{"compound": "Mg5Pt10Si16", "space_group": "F-43m", "method": "r2SCAN", "average volume per atom [Å3/atom]": 16.2, "measured": "volume = 16.01 Å³/atom (diffraction)"}
{"compound": "NiIrMnV", "space_group": "Pmmm", "system": "ε_[100] = +2%, uniaxial", "method": "PBEsol", "remark": "doubtful", "mean density of states in a window of roughly ±0.2 eV centred on E_F [states/eV per atom]": 0.814, "average Fermi velocity [10⁵ m/s]": 3.188, "spin polarisation near the Fermi level [%]": 4.79, "maximum site-projected spin moment [μB]": 1.963, "elastic strain energy [meV/atom]": 3.529, "uniaxial stress (+ tensile, − compressive) [GPa]": 4.585}
{"compound": "amorphous (In2O3)0.45(SnO2)0.473(Al2O3)0.076", "method": "r2SCAN", "remark": "a learned potential made the glass", "dielectric constant κ (static)": 15.304}
{"compound": "NiMgSrH4", "space_group": "P213", "method": "r²SCAN shifted to the HSE06 gap", "threshold energy for direct absorption of 10 per micrometer [eV]": 3.06, "589 nm absorption coefficient due to k-conserving transitions [per μm]": 0.00, "ideal PCE at 0.5 μm absorber thickness (direct transitions only) [%]": 5.2}
{"compound": "Zn(BF4)2", "space_group": "C2/c", "method": "r²SCAN+rVV10", "average volume per atom [Å3/atom]": 11.4}
{"compound": "SnAg2SbTe4", "space_group": "P2/m", "method": "r²SCAN+rVV10", "shear elastic modulus [GPa]": 24.7, "elastic modulus [GPa]": 64.9, "Poisson's ratio": 0.32, "mass density [g/cc]": 7.30, "bulk modulus B [GPa]": 58.5, "universal anisotropic index": 0.83}
{"compound": "Au2GeSb", "space_group": "R-3m", "method": "r2SCAN", "5d-projected local density of states at the Fermi level per eV per gold atom": 0.11, "4s-projected local density of states at the Fermi level per eV per germanium atom": 0.052, "4p-projected local density of states at the Fermi level per eV per germanium atom": 0.55, "5s-projected local density of states at the Fermi level per eV per antimony atom": 0.033, "5p-projected local density of states at the Fermi level per eV per antimony atom": 0.58}
{"compound": "GaZnRh2", "space_group": "P4/mmm", "system": "(110) slab", "method": "r2SCAN", "surface energy [J/m^2]": 1.85}
{"compound": "ReWS3Se", "space_group": "P3m1", "method": "rVV10", "frequency of the lowest Γ-point optical mode (negative values denote imaginary frequencies) [1/cm]": 21.42}
{"compound": "InAuMg3", "space_group": "Pm-3m", "method": "r2SCAN", "stiffness coefficient c11 [GPa]": 74.5, "stiffness coefficient c12 [GPa]": 54.8, "stiffness coefficient c44 [GPa]": 38.4}
{"compound": "β-WP2", "method": "WC", "mean density of states in a window of roughly ±0.2 eV centred on E_F [states/eV per atom]": 0.181}
{"compound": "Co5Hf3B2", "space_group": "P4/mbm", "method": "r2SCAN", "N(E_F) with SOC [per eV per atom]": 0.29, "cohesive energy E_c including the spin-orbit interaction [eV atom⁻¹]": 5.85}
{"compound": "La4ZnTe3", "space_group": "Cmmm", "method": "r²SCAN+rVV10", "remark": "metallic, and in good metals electrons carry most of the heat", "bulk modulus divided by modulus of rigidity": 2.07, "longitudinal elastic wave velocity (v_l) [km/s]": 3.81, "transverse acoustic velocity [km/s]": 2.06, "average speed of sound [km/s]": 2.30, "Debye temperature [K]": 214, "glass limit of κ_lat [W/(m·K)]": 0.43}
{"compound": "SnAg2SrS4", "space_group": "I222", "system": "conduction electrons", "method": "r²SCAN + SOC", "remark": "The undoped crystal's own electrons and holes change the coefficient by 10 μV/K or more up to 10¹⁸ per cm³ at 900 K, and the second set's often at heavier doping and lower temperature too. Those values hang on the gap, and on giving electrons and holes the same relaxation time. r2SCAN usually makes a gap too narrow. HSE06 gives these bands a gap of 1.11 eV", "Seebeck coefficient (1e+18 cm⁻³ doping, 600 K) [uV/K]": -433, "Seebeck coefficient (1e+19 cm⁻³ doping, 600 K) [uV/K]": -246, "Seebeck coefficient (1e+20 cm⁻³ doping, 600 K) [uV/K]": -89}
{"compound": "ZnFe22C6", "space_group": "Fm-3m", "method": "r2SCAN", "μ_Zn [μB]": -0.10, "μ_C [μB]": -0.20}
{"compound": "MnTa3", "space_group": "P4/mmm", "method": "HSE06", "average volume per atom [Å3/atom]": 16.3}
{"compound": "Tm(SeO3)Cl", "space_group": "Pnma", "system": "at 300 K", "method": "r2SCAN", "median group velocity v_g of the heat carriers in the direction of maximum thermal conductivity [km/s]": 2.1, "median relaxation time of heat-carrying phonons along the highest-κ direction [ps]": 6.5}
{"compound": "PtIrCaSi2", "space_group": "I-4m2", "method": "r2SCAN", "mass density [g/cc]": 9.579, "mean NN distance [Å]": 2.562, "cell parameter a [Å]": 4.053, "unit-cell edge length c [Å]": 10.20, "mean distance between the iridium site and the 4 closest atoms [Å]": 2.424}
{"compound": "VSnGe2", "space_group": "Pmc21", "system": "at the lattice parameters of SnSiGe2", "method": "PBEsol", "frequency of the lowest Γ-point optical mode (negative values denote imaginary frequencies) [1/cm]": 32.21}
{"compound": "AsSe2S3F", "space_group": "P1", "method": "rVV10", "average Se nearest-neighbor distance [Å]": 2.265}
{"compound": "TiEuF6", "space_group": "Fm-3m", "system": "Eu-151 Moessbauer spectrometry", "method": "r2SCAN", "Eu isomer shift relative to EuF3 [mm/s]": -10.9, "Eu quadrupole interaction eQV_zz [mm/s]": 0.00}
{"compound": "TaCr3Ag2S8", "space_group": "Pmna", "method": "r²SCAN shifted to the HSE06 gap", "zero-frequency electronic refractive index": 3.28, "ε_∞": 10.8, "index of refraction at 589 nm": 3.43, "long-wavelength birefringence": 0.069, "birefringence value (Δn) at λ = 589 nm": 0.084, "threshold energy for direct absorption of 1 per micrometer [eV]": 1.07}
{"compound": "W3MoTe6Se2", "space_group": "P-6m2", "method": "r²SCAN+rVV10", "computed energy band gap [eV]": 0.39}
{"compound": "Mo5VNb2", "space_group": "I4/mmm", "method": "r2SCAN", "bulk modulus B_0 [GPa]": 241}
{"compound": "Pt4TiS4Se6", "space_group": "P3m1", "system": "neutral Ti self-interstitial (Ti_{i}), calculated in a cell of 45 atoms", "method": "GFN1-xTB (tight binding)", "remark": "doubtful: it relaxed to a cell whose proportions differ from the given one's by over 8%", "mean density of states in a window of roughly ±0.4 eV centred on E_F [states/eV per atom]": 0.832}
{"compound": "VKRbSeS2", "space_group": "C2/m", "method": "r²SCAN+rVV10", "unsigned quadrupole coupling constant (QCC) of K [MHz]": 1.48, "highest K NQR frequency [MHz]": 0.746, "vanadium electric field gradient (V_zz) [×10²¹ V/m²]": 6.11, "asymmetry parameter η of the V EFG tensor": 0.50, "unsigned quadrupole coupling constant (QCC) of V [MHz]": 7.69, "highest V NQR frequency [MHz]": 1.60}
{"compound": "Fe12O13", "space_group": "P1", "method": "r²SCAN+U", "number of 3d electrons per iron atom in filled states": 6.1, "band center ε_3d − E_VBM of occupied Fe states [eV]": -3.96, "number of 2p electrons per oxygen atom in filled states": 5.2, "band center ε_2p − E_VBM of occupied O states [eV]": -4.26}
{"compound": "ordered Zr0.5Ti0.5O2", "space_group": "I41/a", "method": "r2SCAN", "unsigned quadrupole coupling constant (QCC) of Ti [MHz]": 38.9, "highest Ti NQR frequency [MHz]": 8.34, "oxygen electric field gradient (V_zz) [×10²¹ V/m²]": -1.95, "asymmetry parameter η of the O EFG tensor": 0.55, "unsigned quadrupole coupling constant (QCC) of O [MHz]": 1.21, "highest O NQR frequency [MHz]": 0.344}
{"compound": "MgCo2V2O8", "space_group": "C2/m", "system": "at 600 K", "method": "r²SCAN+U", "median mean free path of heat carriers [nm]": 14, "median group velocity of heat-carrying phonons [km/s]": 3.6, "κ-weighted median phonon relaxation time [ps]": 3.7}
{"compound": "chalcopyrite AlAgS2", "space_group": "I-42d", "system": "valence-band holes", "method": "HSE06 + SOC", "Seebeck coefficient (1e+18 cm⁻³ doping, 600 K) [uV/K]": 799, "Seebeck coefficient (1e+19 cm⁻³ doping, 600 K) [uV/K]": 600, "Seebeck coefficient (1e+20 cm⁻³ doping, 600 K) [uV/K]": 402, "Seebeck coefficient (1e+21 cm⁻³ doping, 600 K) [uV/K]": 202}
{"compound": "IrCoCaGe2", "space_group": "I-4m2", "method": "HSE06", "computed energy band gap [eV]": 0.00}
{"compound": "BaMg2As2O8", "space_group": "R-3", "system": "absolute temperature 600 K", "method": "r2SCAN", "phonon frequency below which 50% of the heat is carried for a grain size of 100 nm [1/cm]": 99, "phonon frequency below which 90% of the heat is carried for a grain size of 100 nm [1/cm]": 374}